{"formula": "C40 VSi2", "sg": "P6422", "case": "(10-11) surface, ending in half a plane of Si over Si", "xc": "r2SCAN meta-GGA", "mean tensile surface stress (τ11 + τ22)/2 [N/m]": 2.5}
{"formula": "orthorhombic RhSi3V12", "sg": "Pmmm", "xc": "r2SCAN meta-GGA", "B0 [GPa]": 214}
{"formula": "RbGd2CuO4", "sg": "P-3m1", "case": "(0001) surface", "xc": "r2SCAN+U+rVV10", "remark": "may be polar", "γ_surf [J/m2]": 1.8}
{"formula": "cubic InZr3", "sg": "Pm-3n", "xc": "DFT-LDA", "density of states within about 0.4 eV of the Fermi energy [states/eV per atom]": 1.169}
{"formula": "monoclinic Ag2BaF8Ir", "sg": "P2/m", "xc": "r2SCAN shifted to the HSE06 gap", "long-wavelength refractive index": 1.76, "high-frequency relative permittivity": 3.08, "refractive index at 589 nm": 1.80, "optical birefringence (λ → ∞)": 0.111, "optical anisotropy Δn (589 nm)": 0.353, "direct absorption onset at α = 1 μm⁻¹ [eV]": 1.67}
{"formula": "hexagonal MoN2Ta", "sg": "P-6m2", "case": "(10-11) facet", "xc": "r2SCAN meta-GGA", "γ_surf [J/m2]": 2.1}
{"formula": "orthorhombic Br3Cu3P4S3", "sg": "Pnma", "case": "H interstitial defect (H_i)", "xc": "r2SCAN with HSE06 band edges", "(0/+) thermodynamic transition level above the valence band edge [eV]": 0.75, "(0/+) thermodynamic transition level below the conduction band edge [eV]": 1.95, "(-/0) thermodynamic transition level above the valence band edge [eV]": 1.62, "(-/0) thermodynamic transition level below the conduction band edge [eV]": 1.09}
{"formula": "Cs2KVI6", "sg": "C2/m", "xc": "r2SCAN+U+rVV10", "atomic volume [Å³ per atom]": 44}
{"formula": "hexagonal Fe2P", "sg": "P-62m", "xc": "r2SCAN meta-GGA", "average on-site harmonic force constant for iron [N/m]": 179, "average on-site harmonic force constant for phosphorus [N/m]": 212}
{"formula": "monoclinic Ca2S2Se3TeZn4", "sg": "C2", "xc": "MGGAC", "effective mass of electrons [m_e]": 0.24}
{"formula": "tetragonal P2Pd7Sn", "sg": "I4/mmm", "xc": "r2SCAN meta-GGA", "magnetic moment [μB/atom]": 0.0}
{"formula": "tetragonal PrRuSi", "sg": "P4/nmm", "xc": "r2SCAN meta-GGA", "ε1 at 633 nm": 8.0, "ε2 at 633 nm": 14}
{"formula": "rhombohedral Rh2S3Sn3", "sg": "R-3", "xc": "r2SCAN+rVV10", "crystal density [g/cc]": 6.62, "decomposition energy ΔEd (compound minus competing phases) [meV/atom]": -48, "cohesive energy [eV per atom]": 4.56}
{"formula": "triclinic GeSi7Ti4", "sg": "P-1", "case": "dilute substitutional B impurity at the Si site (B_Si)", "xc": "r2SCAN meta-GGA", "solution energy at the solubility limit [eV]": 1.27, "ΔV [Å³ per solute atom]": -7.0}
{"formula": "rosiaite-type MnO6Sb2", "observed": "MnO6Sb2 (P321): band gap = 1.78 eV (nanostructure, photoacoustic spectroscopy)", "xc": "HSE06 hybrid DFT", "computed bandgap [eV]": 2.9}
{"formula": "BiSn5Se6", "sg": "C2/m", "xc": "r2SCAN+rVV10", "CIE L*": 85, "a* coordinate in CIELAB color space": -4, "b* (CIELAB color)": 0.00, "C* (CIELAB color)": 4}
{"formula": "orthorhombic Ni2Si3Sr3", "sg": "Cmcm", "xc": "r2SCAN meta-GGA", "closest Ni–Si contact distance [Å]": 2.30, "closest Sr–Si contact distance [Å]": 3.02, "closest Sr–Ni contact distance [Å]": 3.10}
{"formula": "α-CoI2", "observed": "formation enthalpy = -88.7 kJ/mol, or -0.306 eV/atom (298 K)", "xc": "PBE+D3", "ΔEf [eV per atom]": 0.0}
{"formula": "Sr2Cu(BO3)2", "sg": "C2/m", "xc": "r2SCAN meta-GGA", "G [GPa]": 32.3, "Young's modulus E [GPa]": 85.3, "Poisson coefficient": 0.32, "crystal density [g/cc]": 4.52, "K [GPa]": 60.5, "universal anisotropy factor AU": 5.0}
{"formula": "rhombohedral Br8Ce3Na", "sg": "R-3m", "xc": "r2SCAN+U", "site-resolved magnetic moment (Ce) [Bohr magnetons]": 1.38}
{"formula": "B11 TiAg", "sg": "P4/nmm", "xc": "GAM", "remark": "doubtful: the average over energy may be far from the value at the Fermi level itself, and can even change the other way", "density of states within about 0.2 eV of the Fermi energy [states/eV per atom]": 0.547}
{"formula": "monoclinic Ge3Se4Sr", "sg": "Pm", "xc": "r2SCAN+rVV10 and r2SCAN", "remark": "signs depend on the cell's orientation", "e11 [C m⁻²]": -0.15, "e12 [C m⁻²]": -0.14, "e13 [C m⁻²]": -0.53, "e15 [C m⁻²]": 0.05, "e24 [C m⁻²]": 0.01, "e26 [C m⁻²]": -0.14}
{"formula": "LaRu2(110)/CuBS2(101) stack", "xc": "r2SCAN+rVV10", "shortest film–substrate distance [Å]": 2.27, "interface dipole potential step ΔV [eV]": -0.85}
{"formula": "monoclinic MoNb8Ti2", "sg": "C2/m", "xc": "r2SCAN meta-GGA", "density of states at the Fermi energy [per eV per atom]": 1.23}
{"formula": "Rb2AgAs3Se6", "sg": "P21/c", "case": "Ge on As's site, site 4e at 0.34 0.54 0.37, in the growth that favours it most", "xc": "r2SCAN+rVV10 with HSE06 band edges", "defect formation energy ΔHD,q (q = +1, EF = EV) [eV]": 0.46, "defect formation energy ΔHD,q (q = 0, EF = EV) [eV]": 0.80, "defect formation energy ΔHD,q (q = -1, EF = EV) [eV]": 1.65}
{"formula": "P63/mmc AgCoO2(10-10) on F-43m VFeSb(110)", "xc": "r2SCAN+rVV10 with HSE06 band edges", "valence band lineup (AgCoO2 measured from VFeSb) [eV]": -0.804, "conduction band lineup (AgCoO2 measured from VFeSb) [eV]": 0.547}
{"formula": "rhombohedral As4Ga4HgSe", "sg": "R3m", "case": "missing Ga atom (v_Ga), at (0, 0, 0.19), Wyckoff 3a", "xc": "r2SCAN+rVV10 with HSE06 band edges", "unpaired electron number in the q = +1 state": 0.00, "unpaired electron number in the q = -1 state": 0.00, "unpaired electron number in the q = -2 state": 1, "unpaired electron number in the q = -3 state": 0.00}
{"formula": "trigonal IKO6Pt", "sg": "P312", "case": "evaluated at temperature T = 300 K", "xc": "r2SCAN meta-GGA", "wavenumber below which vibrational modes carry 50% of the heat current [cm-1]": 70, "wavenumber below which vibrational modes carry 90% of the heat current [cm-1]": 203}
{"formula": "monoclinic Br9TaTe", "sg": "P21/m", "xc": "r2SCAN+rVV10", "closest Ta–Br contact distance [Å]": 2.44, "closest Te–Br contact distance [Å]": 2.52}
{"formula": "tetragonal BeO2Zn", "sg": "I-42d", "case": "temperature: 300, bands: hse06, carriers: electrons, doping: 18", "xc": "strained cells' stresses (r2SCAN)", "longitudinal elastic modulus (AMSET input) [GPa]": 297}
{"formula": "tetragonal Ca2GeMg2Si", "sg": "P4mm", "xc": "r2SCAN meta-GGA", "Bader partial charge averaged over Ca sites [e]": 1.37, "Bader partial charge averaged over Mg sites [e]": 1.50, "Bader partial charge averaged over Ge sites [e]": -2.84, "Bader partial charge averaged over Si sites [e]": -2.89}
{"formula": "Pd2InSb", "sg": "P21/c", "xc": "r2SCAN meta-GGA", "partial DOS of Pd 4d states at EF per eV and Pd atom": 0.15, "partial DOS of In 5s states at EF per eV and In atom": 0.072, "partial DOS of In 5p states at EF per eV and In atom": 0.20, "partial DOS of Sb 5s states at EF per eV and Sb atom": 0.054, "partial DOS of Sb 5p states at EF per eV and Sb atom": 0.32}